According to r2SCAN+U and HSE06, orthorhombic MoO4Sr2 (space group Pbca, No. 61) (remark: has imaginary modes) has a highest polar longitudinal frequency of 736 cm-1.
According to HSE06 hybrid DFT, CsPb2TiCl8 (space group P-1) has a theoretical least direct gap of 2.69 eV and a theoretical band gap with spin-orbit coupling of 2.54 eV.
At the r2SCAN+rVV10 shifted to the HSE06 gap level, monoclinic NiRbS3Y (space group P2_1/m, No. 11) shows a refractive index at 589 nm (at 30° from a) of 2.09, a refractive index at 589 nm (at 49° from c) of 2.50 and a refractive index at 589 nm (at 10° from b) of 3.76.
At the r2SCAN with hybrid band edges level, the a-Sc0.7Hf0.3O1.41N0.16/GaN insulator-semiconductor interface (remark: a learned potential made the glass; this method failed a lab check: barrier for electrons) shows an electron barrier of 1.551 eV.
At the r2SCAN meta-GGA level, a NbNi3/GaAs (001) Schottky junction shows an interface energy of 0.86 J/m².
At the r2SCAN meta-GGA level, hexagonal AuCuTa (space group P-6m2, No. 187) shows a colour CIELAB (L*) of 84, a colour CIELAB (a*) of -1, a colour CIELAB (b*) of 3 and a colour CIELAB (C*) of 3.
According to r2SCAN meta-GGA, cubic H4MnRh3 (space group Pm-3m, No. 221) has a field gradient Vzz (Mn) of 0.00 ×10²¹ V/m², a field gradient Vzz (Rh) of -4.26 ×10²¹ V/m² and a field gradient's asymmetry (Rh) of 0.00.
At the HSE06 hybrid DFT level, monoclinic germanium arsenide (space group C2/c, No. 15) shows a theoretical least direct gap of 1.83 eV and a theoretical band gap with spin-orbit coupling of 1.77 eV. In experiments on GeAs (monoclinic layered, C2/m), the band gap is 0.8 eV (single crystal, 77 K, scanning tunnelling spectroscopy).
According to r2SCAN meta-GGA, monoclinic AlGaI8Li2 (space group C2, No. 5) (remark: without LO-TO splitting) has a highest zone-center phonon frequency of 340 cm⁻¹.
According to r2SCAN with spin–orbit coupling, hole carriers in tetragonal Ba5Bi2OTe (space group P4/mmm, No. 123) (remark: The undoped crystal's own electrons and holes change the coefficient by 10 μV/K or more up to 10¹⁸ per cm³ at 600 K and up to 10¹⁹ at 900 K, and the second set's often at heavier doping and lower temperature too. Those values hang on the gap, and on giving electrons and holes the same relaxation time. r2SCAN usually makes a gap too narrow) has a Seebeck coefficient at 900 K (doping 1e+18 per cm³) of 69 μV/K, a Seebeck coefficient at 900 K (doping 1e+19 per cm³) of 174 μV/K and a Seebeck coefficient at 900 K (doping 1e+20 per cm³) of 104 μV/K.
At the r2SCAN meta-GGA level, tetragonal BiCMg2Sc (space group P4/mmm, No. 123) shows a quadrupole coupling size (Bi) of 71.9 MHz and a highest NQR line (Bi) of 12.0 MHz.
According to r2SCAN+rVV10 with HSE06 band edges, nitrogen on the selenium site in 2H-tungsten diselenide (in the growth that favours it most) has a formation energy with Fermi level in mid gap of 0.99 eV.
At the r2SCAN+U shifted to the HSE06 gap level, triclinic Fe2Mo3NaO12 (space group P-1, No. 2) shows a theoretical onset above band gap of 0.11 eV, an onset of direct absorption at 10 per μm of 3.84 eV, a direct absorption at 589 nm of 0.00 per μm and an efficiency of an ideal solar cell 0.5 μm thick by direct absorption of 13.3 %.
At the r2SCAN meta-GGA level, Sr4Cd3Si5 (space group P63/mmc) shows a shear modulus of 34 GPa and a Young's modulus of 84 GPa.
According to r2SCAN+rVV10, LaY4Te6 (space group Cmcm) has a shear modulus of 25 GPa and a Young's modulus of 66 GPa.
According to r2SCAN meta-GGA, pyrite-type MgSe2 has an elastic constant (C11) of 98.9 GPa, an elastic constant (C12) of 32.8 GPa and an elastic constant (C44) of 34.0 GPa.
At the HSE06 hybrid DFT level, rhombohedral O12Sm6W (space group R-3, No. 148) (remark: 4f levels left out) shows a theoretical least direct gap of 4.46 eV, a theoretical band gap with spin-orbit coupling of 4.28 eV and a theoretical least direct gap with spin-orbit coupling of 4.33 eV.
At the r2SCAN meta-GGA level, orthorhombic Cr5Mn (space group Cmmm, No. 65) shows a density of 7.860 g/cm³, a mean distance to the nearest neighbour of 2.428 Å, a lattice constant a of 3.969 Å, a lattice constant b of 11.93 Å, a lattice constant c of 2.809 Å and a mean distance from the Mn site to its 8 nearest neighbours of 2.435 Å.
According to HSE06 with spin–orbit coupling, CB electrons in tetragonal Hf7O16Zr (space group I-4m2, No. 119) has a Seebeck coefficient at 300 K (doping 1e+18 per cm³) of -575 μV/K, a Seebeck coefficient at 300 K (doping 1e+19 per cm³) of -378 μV/K, a Seebeck coefficient at 300 K (doping 1e+20 per cm³) of -192 μV/K and a Seebeck coefficient at 300 K (doping 1e+21 per cm³) of -70 μV/K.
At the DFT-LDA level, the (100) face of tetragonal Os2PuSi2 (space group I4/mmm, No. 139) (6.1 Å film) shows a surface energy of 2.64 J/m².
At the r2SCAN meta-GGA level, AuRhF6 (space group R-3) shows a vibrational free energy (50 K) of 51 meV/atom, a vibrational free energy (100 K) of 48 meV/atom, a vibrational free energy (200 K) of 35 meV/atom, a vibrational free energy (298 K) of 13 meV/atom, a vibrational free energy (600 K) of -92 meV/atom and a vibrational free energy (1000 K) of -290 meV/atom.
At the r2SCAN meta-GGA level, amorphous Al61Si21Y13Ti5 oxide (remark: a learned potential made the glass) shows a formation energy of -3.172 eV/atom.
According to r2SCAN+U+rVV10 shifted to the HSE06 gap, SrIn2TiF8 (space group P2/m) has a theoretical onset above band gap of 0.29 eV, an onset of direct absorption at 10 per μm of 3.29 eV, a direct absorption at 589 nm of 0.00 per μm and an efficiency of an ideal solar cell 0.5 μm thick by direct absorption of 15.5 %.
According to r2SCAN+rVV10, trigonal CAS2 (space group P-3, No. 147) has a formation energy of -3.28 eV per atom. Measurements on CaAl2Si2O8 (anorthite, P-1) find a formation enthalpy of -4228.7 kJ/mol (298 K, from the elements, adjusted for consistency with phase equilibria).